DFT results

With MACE-MPA-0 (machine-learned potential), we obtain for tetragonal Mn3Ga a formation energy of -0.1 eV per atom.
With hybrid DFT (HSE06), we obtain for lanthanum orthoferrite (LaFeO3) a formation energy of -2.7 eV per atom. Experimentally, it has a formation enthalpy of -2.801 eV/atom (compiled experimental thermochemistry).
Calculations on KTlSnSe2 [C2/m] with r²SCAN+rVV10 yield a formation energy of -0.7 eV per atom.
Calculations on SrCaPt2Ga [Imm2] with PET-MAD-S 1.6 (machine-learned potential) yield a formation energy of -1.0 eV per atom.
With DFT (r2SCAN), we obtain for NbMnNi14 [P4/mmm] a formation energy of -0.1 eV per atom.
Calculations on BaTe4Cl6 [P-1] with r²SCAN+rVV10 yield a formation energy of -1.1 eV per atom.
Calculations on PtMoSe3Te [Pm] with SOGGA11 (remark: doubtful: it includes the strain energy of another functional's geometry) yield a formation energy of -0.1 eV per atom.
With WC, we obtain for Ag6TeS6 [R-3m] (remark: doubtful: it includes the strain energy of another functional's geometry) a formation energy of 0.0 eV per atom.
Calculations on KCu2PdBr8 [P-1] with r²SCAN+rVV10 yield a formation energy of -0.6 eV per atom.
With DFT (PBEsol), we obtain for YRu2AsP [I4mm] a formation energy of -0.9 eV per atom.
With DFT (r2SCAN), we obtain for SrMgAmRuO6 [Pc] a formation energy of -2.5 eV per atom.
With DFT (r2SCAN), we obtain for Cu2IrO6 [Pnnm] a formation energy of -0.6 eV per atom.
Calculations on SrCa3Ni [Pnma] with DFT (r2SCAN) yield a formation energy of 0.0 eV per atom.
Calculations on Mn5MoSi2 [P-4m2] with DFT-LDA (remark: doubtful: it includes the strain energy of another functional's geometry) yield a formation energy of -0.3 eV per atom.
With hybrid DFT (HSE06), we obtain for HfV2O6 [C2/m] a formation energy of -2.9 eV per atom.
Calculations on ZrCu [Pnma] with DFT (r2SCAN) yield a formation energy of -0.1 eV per atom.